First-principles data

Task: estimate the r2SCAN with the coupling to phonons result for cubic Li1 Sn3 (Pm-3m).
Answer: r2SCAN Sommerfeld coefficient 10.78 mJ/(mol K²)

Q: What does r2SCAN+rVV10 give for vacancy-ordered double perovskite rubidium hexabromotitanate(IV)?
A: The E_f is -1.71 eV atom⁻¹.
As measured, it has a formation enthalpy of -1505 kJ/mol (powder, 298.15 K, National Bureau of Standards evaluation of solution calorimetry).

Q: What does r2SCAN+rVV10 give for corundum-type divanadium trioxide?
A: The E_f is -2.70 eV atom⁻¹.
When it is measured, the formation enthalpy is -1218.8 kJ/mol (hexagonal, 298 K).

Task: estimate the PBEsol on HSE06 bands with spin–orbit coupling result for ScInN2 (P-4m2).
Answer: direction-averaged μ_e at 300 K 594.2 cm²/(V s), 300 K electron mobility parallel to the basal plane 644.0 cm²/(V s), μ_n (∥ c, T = 300 K) 494.8 cm²/(V s), mean electron mobility in the plane of strain at 300 K 644.0 cm²/(V s), μ_e,⊥(300 K) along the strain-plane normal 494.8 cm²/(V s) and p-type carrier mobility at 300 K (orientational average) 43.77 cm²/(V s)

Task: estimate the r2SCAN+rVV10 result for triclinic C2 N2 O5 Ti2 (P-1).
Answer: static k value 22.6

Q: What does r²SCAN give for rhombohedral F6 K1 Rb1 Zr1 (R3)?
A: The mass density is 2.90 g/cm³ and the E_coh is 5.04 eV atom⁻¹.

Q: What does PBE+rVV10L give for cubic boron monophosphide (at p = 5 GPa)?
A: The cell volume per atom is 11.4 Å^3/atom.
In experiments on BP (F-43m) at ambient pressure, the volume is 11.77 Å³/atom (diffraction).

Task: estimate the r2SCAN+U result for MnMoO(PO4) (C2/c).
Answer: largest local moment 4.15 μ_B, magnetisation μ_0M 0.24 T and ferromagnetic stabilization energy relative to the lowest competing magnetic order -147.9 meV per magnetic atom

Q: What does r²SCAN give for pyrite-type rhodium(IV) oxide?
A: The mass density is 7.89 g/cm³, the E_coh is 4.61 eV atom⁻¹ and the DOS at the Fermi level is 0.334 per eV per atom.
Measurements on RhO2 (P42/mnm) find a density of 7.2 g/cm³.

Task: estimate the MACE-MPA-0 (machine-learned potential) result for tetragonal B2 In1 N2 P1 (I-4m2) (remark: doubtful: it relaxed to a cell whose proportions differ from the given one's by over 8%).
Answer: E_f -0.10 eV atom⁻¹

Q: What does r2SCAN+rVV10, from the Fermi surface give for tetragonal As2 K1 Ru2 (I4/mmm)?
A: The average plasma frequency is 3.60 eV.

Q: What does LDA give for rhombohedral Al1 As2 B1 (R3m) (ε_biax = +1.6% in the (0001) plane)?
A: The theoretical energy band gap is 0.46 eV.